Computed values

compound, space group, lab value, method, result
ordered Sr0.25Ca0.75, Imm2, -, r2SCAN, strontium site moment -0.04 μB
half-Heusler MnPtSn, F-43m, "ordered moment = 3.52 μB (cubic half-Heusler, for Mn, 2 K, powder neutron diffraction)", r2SCAN, manganese site moment 4.08 μB; platinum site moment 0.04 μB; tin site moment -0.09 μB
MnNiSn, F-43m, -, r2SCAN, manganese site moment 3.83 μB; nickel site moment 0.08 μB; tin site moment -0.09 μB
Cu2ZnMnS4, I-42m, -, r2SCAN, copper site moment -0.28 μB; manganese site moment 3.68 μB; sulfur site moment -0.11 μB
Na2PdP, Cmcm, -, r2SCAN, palladium site moment 0.12 μB; phosphorus site moment 0.11 μB
V2Fe3Rh3, Pmmm, -, r2SCAN, vanadium site moment -1.57 μB
RbCo(SeO4)2, P-1, -, r²SCAN+U, cobalt site moment 3.07 μB
Eu2SbH, P4/nmm, -, r2SCAN, antimony site moment -0.13 μB
Co5IrPt6, Immm, -, r2SCAN, iridium site moment 0.73 μB
ordered W0.5Mo0.5Cr, Fm-3m, -, r2SCAN, tungsten site moment -0.22 μB; molybdenum site moment -0.26 μB; chromium site moment 0.44 μB
LaFeSn3, I4mm, -, r2SCAN, lanthanum site moment -0.14 μB; iron site moment 2.10 μB
Na2CeCuF8, P-1, -, r2SCAN, copper site moment 0.75 μB
C18H18N4NiO6, P-1, -, r²SCAN+rVV10, nickel site moment 1.67 μB
Cs2Ni(NO3)4, P-1, -, r²SCAN+U, nickel site moment 1.68 μB
Cr2TaO6, P-31m, -, r²SCAN+U, chromium site moment 2.15 μB; tantalum site moment 0.06 μB; oxygen site moment -0.05 μB
Cd2PdNpO6, C2/m, -, r2SCAN, neptunium site moment 0.95 μB
Fe2Ni3Pt2, C2/m, -, r2SCAN, iron site moment 3.19 μB; platinum site moment 0.39 μB
ZnMnCr2O6, R3, -, r²SCAN+U, manganese site moment 2.79 μB
MnAlO4, I4_1md, -, r²SCAN+U, manganese site moment 2.52 μB
CeRu2Si2, I4/mmm, -, r2SCAN, cerium site moment 0.83 μB
vanadium(III) phosphate, Cc, "VPO4 (Cmcm): ordered moment = 0.8 μB (for V, at 2 K, by neutron diffraction, on a powder)", r²SCAN+U, vanadium site moment 1.60 μB
CrFeB2, Amm2, -, r2SCAN, chromium site moment 0.89 μB; iron site moment 2.00 μB
UCl3F, C2/m, -, r²SCAN+rVV10, uranium site moment 1.66 μB
NiMn2S4, Fd-3m, -, r2SCAN, nickel site moment -1.00 μB; manganese site moment 3.57 μB; sulfur site moment -0.12 μB
C32H26Mn2N4O10, P-1, -, r²SCAN+rVV10, manganese site moment 4.08 μB
Sr3Co2AmO8, P1, -, r²SCAN+U, americium site moment 4.66 μB
Cr4OF11, C2, -, r²SCAN+U, oxygen site moment -0.38 μB
Ti2Fe3Ge, P6_3/mmc, -, r2SCAN, titanium site moment -0.95 μB; iron site moment 2.27 μB
ordered Ba0.5Sr0.5, Cmmm, -, r2SCAN, barium site moment 0.03 μB
Cs2MgZn3F12, R-3m, -, r2SCAN, zinc site moment 0.23 μB
NaLiTcF6, P-31c, -, r2SCAN, technetium site moment 1.74 μB; fluorine site moment 0.07 μB
AcPa2O6, P-3m1, -, r2SCAN, protactinium site moment 0.39 μB